compound  space group  system  method  remark  result  lab value
WTaMg2O6  R3, #146  -  HSE  -  calculated direct band gap 2.41 eV  -
La2CP  P1  -  r²SCAN  -  phosphorus 3p occupation number per atom 3.8; occupied P 3p band centre relative to EF -2.66 eV  -
LaSrCsBr6  P-31c, #163  -  r2SCAN+rVV10  -  energy above hull (E_hull) 79 meV per atom; cohesive energy per atom 3.99 eV per atom; mass per unit volume 3.59 g/cm3  -
Pb4Ga4GeS12  P-421c  -  HSE06, corrected for spin-orbit coupling  -  calculated direct band gap 3.03 eV  band gap = 2.35 eV (optical spectrum)
Al2Ru3Si  Cmmm, #65  -  HSE  -  calculated electronic band gap 0.00 eV  -
ordered Hf0.5Zr0.5O2  Pc, #7  -  DFT-LDA  doubtful: it includes the strain energy of another functional's geometry  E_form -4.09 eV per atom  -
interface between IrTa and amorphous Al2O3  -  -  r²SCAN  a learned potential made the glass  electrode work function (WF) after interface cleavage 4.091 eV; unrelaxed work of separation 2.840 J/m²  -
Rb2GeVF6  Fm-3m  -  r2SCAN+U  -  energy above hull (E_hull) 171 meV per atom; mass per unit volume 4.25 g/cm3  -
Cu3La2Si3  Amm2, #38  -  r²SCAN  -  silicon 3p occupation number per atom 3.2; occupied Si 3p band centre relative to EF -2.82 eV  -
HfCoSi  P4/nmm  (100) surface, 11.1 Å film  HISS  -  E_vac − EF 4.04 eV  -
Rb2Au3  Immm  -  r²SCAN  -  ħω_p,a 4.5 eV; ωp (E ∥ b) 4.8 eV; c-axis plasma frequency 2.1 eV  -
ZnGaAlTe3Se  P1  electrons  HSE06 + spin-orbit coupling  -  Seebeck coefficient α for a doping density of 1e+18/cm³ at 900 K -592 μV/K; Seebeck coefficient α for a doping density of 1e+19/cm³ at 900 K -396 μV/K; Seebeck coefficient α for a doping density of 1e+20/cm³ at 900 K -221 μV/K; Seebeck coefficient α for a doping density of 1e+21/cm³ at 900 K -102 μV/K  -